Calculated properties

At the the study of a defect (r²SCAN+rVV10, against HSE06's band edges) level, a Li_i center in ZB indium arsenide shows a defect formation energy for a midgap Fermi level, minimized over the allowed atomic chemical potentials of -0.26 eV and an interstitial formation energy at mid-gap (elemental reference) of -1.18 eV.
According to LDA, LaCo2Ga2B in P4/mmm (+3.38% shear strain between [100] and [001]) has an electronic DOS in a window of about ±0.2 eV centered on the Fermi energy of 0.693 states/eV per atom, a near-E_F spin polarization of 7.65 % and a maximum atom-resolved spin moment of 0.602 μB.
According to r²SCAN+D3(BJ), CdI2-type SiS2 in P-3m1 (+3% biaxial strain in the (0001) plane) has a volume per atom of 19.0 Å³/atom. As measured, unstrained SiS2 (I-42d) has a volume of 21.34 Å³/atom (diffraction).
According to r²SCAN with HSE06 band edges, a La_Ba center in Ba2BiTaO6 in C2/m (remark: The perfect crystal gains by a distortion that a defect or a carrier set off in another calculation, so it is probably unstable at 0 K, and these numbers are for the undistorted form) has a no. of unpaired electrons for defect charge +1 of 0.00, a no. of unpaired electrons for defect charge 0 of 1 and a no. of unpaired electrons for defect charge -1 of 0.00.
At the r²SCAN level, Zr2Ga in P63/mmc shows a ħω_p of 4.15 eV, an rms Fermi velocity ⟨v_F²⟩^(1/2) of 3.76 ×10⁵ m/s, a ρ·λ of 11.5 ×10⁻¹⁶ Ω m², a minimum unscreened plasma frequency of 3.34 eV, a plasma frequency along the direction where it is highest of 5.43 eV and a product of bulk resistivity and mean free path (ρ_0λ) along the optimal axis of 7.11 ×10⁻¹⁶ Ω m².
According to N12, BaSrMgS2I2 in I4mm has a direction-averaged optical dielectric constant of 4.690, an orientationally averaged refractive index in the long-wavelength limit of 2.166 and an optical birefringence (extraordinary minus ordinary) of 0.025.
According to r²SCAN+rVV10, P63mc ZnS(0001)A [4H polytype] on R-3m SnSb2Te4(0001) has a work of separation per unit area of 0.36 J/m2, a minimum distance across the interface d_min of 2.56 Å and a dipole-induced potential shift at the interface of 0.21 eV.
At the r²SCAN level, Ag3Cu2NiBi2 in R3m (in the unit cell of Ag3Cu2NiSn2) shows an avg. NN distance r_NN of 2.674 Å and a mean radius of the first coordination shell around the bismuth site of 2.912 Å.
According to r²SCAN+rVV10, CoAl(110) on a baddeleyite-structured ZrO2(001) substrate (remark: this method failed a lab check: a work of adhesion's change between two substrates) has an interface separation energy of 1.66 J/m2, a work of adhesion (limited to the metal's work of cohesion) of 1.66 J/m2 and a contact angle of 112 degrees.
At the r²SCAN level, FeMo3S4(100) in P-1 (terminated by Fe over S) shows a perpendicular relaxation of the outermost iron atoms away from the slab's central plane of -1.67 Å.
According to r²SCAN, Ba2ScPd3As4 in P-4m2 has a Re ε_r at 633 nm wavelength of 5.4 and an imaginary part of the dielectric constant at a wavelength of 633 nm of 8.5.
At the r²SCAN+rVV10 level, CuGaI4 in I-4 (at 300 K) shows a lattice thermal conductivity (k_L) of 0.83 W/m-K, a lattice thermal conductivity without isotope scattering of 0.83 W/m-K, a κ_L at 100 nm grain size of 0.69 W/m-K, a lattice contribution to the thermal diffusivity of 0.73 mm²/s, a ρc_v of 1.14 MJ/(m³ K) and a specific-heat-weighted anharmonic phonon linewidth in percent of frequency of 3.4.
According to r²SCAN, Ca4OCl6 in P63mc has an E_hull of 0.0 meV per atom, a crystal binding energy relative to isolated atoms of 4.57 eV/atom and a ρ of 2.66 g/cm3.
According to r²SCAN+rVV10, a neutral H_i center in Pb2Bi2S3Po2 in P-3m1 (36 atoms per supercell, pure elements as reference) (remark: doubtful: the cell's symmetry or starting geometry may have kept it from a lower structure) has a formation energy E_f of 1.99 eV.
At the r²SCAN level, Rh3Sb in Pmmn shows a formation energy of -0.20 eV/atom.
According to r²SCAN shifted to the HSE06 gap, Rb2PbIn2O6 in C2/m has a n_∞ of 1.90, a high-frequency dielectric constant of 3.59, a refractive index at 589 nm of 1.95, a double refraction at long wavelengths of 0.106, a double refraction for 589 nm light of 0.116 and a V_d of 20.